{"compound": "strontium titanium fluoride (SrTiF6)", "space_group": "R-3m", "system": "ε_biax = -2.25% in the (0001) plane, all other strains zero", "method": "HSE06+BSE", "binding energy of the lowest Q = 0 exciton [eV]": 2.758, "lowest bright exciton energy [eV]": 4.607, "real part of the complex refractive index at 589 nm with excitonic effects": 1.680}
{"compound": "MgCN2", "space_group": "P6_3/mmc", "method": "HSE06+BSE", "binding energy of the lowest Q = 0 exciton [eV]": 1.309, "real part of the complex refractive index at 589 nm with excitonic effects": 1.985}
{"compound": "ordered In0.5Al0.5Cl3", "space_group": "C2", "system": "freestanding sheet, 1L", "method": "HSE06+BSE", "binding energy of the lowest Q = 0 exciton [eV]": 2.221, "lowest bright exciton energy [eV]": 3.502}
{"compound": "BN", "space_group": "Fmm2", "measured": "BN (hBN, P63/mmc): exciton binding energy 149 meV, or 0.149 eV (single crystal, optical absorption and cathodoluminescence)", "method": "G0W0+BSE", "remark": "doubtful: the result may have an error that comes from the set-up or the analysis", "binding energy of the lowest Q = 0 exciton [eV]": 0.472}
{"compound": "β-oxalic acid (C2H2O4)", "system": "P = 4 GPa", "method": "G0W0+BSE", "binding energy of the lowest Q = 0 exciton [eV]": 2.487, "lowest bright exciton energy [eV]": 6.127, "real part of the complex refractive index at 589 nm with excitonic effects": 1.660}
{"compound": "C2H8FN4O4P", "space_group": "Cc", "system": "[001] axis strained uniaxially by -2.4%", "method": "HSE06+BSE", "binding energy of the lowest Q = 0 exciton [eV]": 2.995, "lowest bright exciton energy [eV]": 4.816, "real part of the complex refractive index at 589 nm with excitonic effects": 1.700}
{"compound": "MgGeO3", "space_group": "P2_1/m", "system": "P = 1 GPa", "measured": "MgGeO3 (phase not stated) at ambient pressure: refractive index 1.755 (at 589 nm, middle principal value)", "method": "HSE06+BSE", "binding energy of the lowest Q = 0 exciton [eV]": 0.707, "lowest bright exciton energy [eV]": 4.693, "real part of the complex refractive index at 589 nm with excitonic effects": 1.803}
{"compound": "CO2", "space_group": "Cmce", "measured": "CO2 (solid, Pa-3): refractive index 1.41 (at 589 nm)", "method": "G0W0+BSE", "binding energy of the lowest Q = 0 exciton [eV]": 4.803, "real part of the complex refractive index at 589 nm with excitonic effects": 1.486}
{"compound": "Sr2CoZnO2S2", "space_group": "P3m1", "method": "HSE06+BSE", "binding energy of the lowest Q = 0 exciton [eV]": 2.230, "lowest bright exciton energy [eV]": 2.619}
{"compound": "Ba3SrNb2O9", "space_group": "P-3m1", "system": "+3% uniaxial strain along [11-20]", "method": "G0W0+BSE", "binding energy of the lowest Q = 0 exciton [eV]": 0.701, "lowest bright exciton energy [eV]": 4.418, "real part of the complex refractive index at 589 nm with excitonic effects": 2.142}
{"compound": "Rb3MoO3F3", "space_group": "R3", "method": "HSE06+BSE", "binding energy of the lowest Q = 0 exciton [eV]": 3.360, "lowest bright exciton energy [eV]": 3.652}
{"compound": "C10H6In2F4N4", "space_group": "C2/m", "method": "HSE06+BSE", "binding energy of the lowest Q = 0 exciton [eV]": 1.263, "lowest bright exciton energy [eV]": 3.203, "real part of the complex refractive index at 589 nm with excitonic effects": 1.815}
{"compound": "MgLa2ZrO6", "space_group": "R-3", "system": "+0.5% biaxial strain in the (0001) plane", "method": "HSE06+BSE", "remark": "doubtful", "binding energy of the lowest Q = 0 exciton [eV]": 0.685, "lowest bright exciton energy [eV]": 5.444, "onset of the high-absorption region (α ≥ 10/μm) [eV]": 5.511, "reflectivity at 589 nm [%]": 13.37, "index of refraction n for 589 nm light": 2.153}
{"compound": "NaGaSiO4", "space_group": "I-4", "method": "HSE06+BSE", "binding energy of the lowest Q = 0 exciton [eV]": 1.175, "lowest bright exciton energy [eV]": 5.101, "real part of the complex refractive index at 589 nm with excitonic effects": 1.656}
{"compound": "CH3N3O2Se", "space_group": "P-1", "system": "+1.6% (010) biaxial strain", "method": "HSE06+BSE", "binding energy of the lowest Q = 0 exciton [eV]": 3.357, "lowest bright exciton energy [eV]": 3.061}
{"compound": "RhTeCl", "space_group": "C2/m", "system": "freestanding sheet, 1L", "method": "HSE06+BSE", "binding energy of the lowest Q = 0 exciton [eV]": 0.795, "lowest bright exciton energy [eV]": 1.760}
{"compound": "RbCN", "space_group": "Pmmn", "system": "fixed KCN cell", "method": "HSE06+BSE", "binding energy of the lowest Q = 0 exciton [eV]": 3.008, "lowest bright exciton energy [eV]": 3.945, "real part of the complex refractive index at 589 nm with excitonic effects": 1.588}
{"compound": "CdAl2O4", "space_group": "P21/m", "system": "+2% biaxial strain in the (001) plane", "method": "HSE06+BSE", "binding energy of the lowest Q = 0 exciton [eV]": 0.520, "lowest bright exciton energy [eV]": 3.809, "real part of the complex refractive index at 589 nm with excitonic effects": 1.903}
{"compound": "AgSnGaF6", "space_group": "P3", "system": "+1.5% biaxial strain in the (0001) plane, other dimensions held", "method": "HSE06+BSE", "binding energy of the lowest Q = 0 exciton [eV]": 2.226, "lowest bright exciton energy [eV]": 4.461, "real part of the complex refractive index at 589 nm with excitonic effects": 1.895}
{"compound": "P2O5", "space_group": "C2/c", "measured": "P2O5 (orthorhombic, Pnma): refractive index 1.545 (form of density 3.0 g/cm3)", "method": "HSE06+BSE", "binding energy of the lowest Q = 0 exciton [eV]": 0.993, "lowest bright exciton energy [eV]": 6.633, "real part of the complex refractive index at 589 nm with excitonic effects": 1.711}
{"compound": "AlPS3Se", "space_group": "P1", "method": "HSE06+BSE", "binding energy of the lowest Q = 0 exciton [eV]": 0.497, "real part of the complex refractive index at 589 nm with excitonic effects": 2.509}
{"compound": "theta-Al2O3", "space_group": "C2/m", "system": "[100] axis strained uniaxially by +1.2%", "measured": "unstrained Al2O3 (R-3c): exciton binding 0.13 eV (from a model of the critical points, by vacuum ultraviolet spectroscopy); unstrained Al2O3 (sapphire, R-3c): refractive index 1.76 (visible)", "method": "HSE06+BSE", "binding energy of the lowest Q = 0 exciton [eV]": 0.552, "lowest bright exciton energy [eV]": 6.257, "real part of the complex refractive index at 589 nm with excitonic effects": 1.773}
{"compound": "ScSeF", "space_group": "C2/m", "method": "G0W0+BSE", "binding energy of the lowest Q = 0 exciton [eV]": 0.339, "real part of the complex refractive index at 589 nm with excitonic effects": 2.544}
{"compound": "ordered Ge0.5Si0.5O2", "space_group": "Fdd2", "system": "[001] axis strained uniaxially by -1.5%", "method": "HSE06+BSE", "binding energy of the lowest Q = 0 exciton [eV]": 1.294, "real part of the complex refractive index at 589 nm with excitonic effects": 1.618}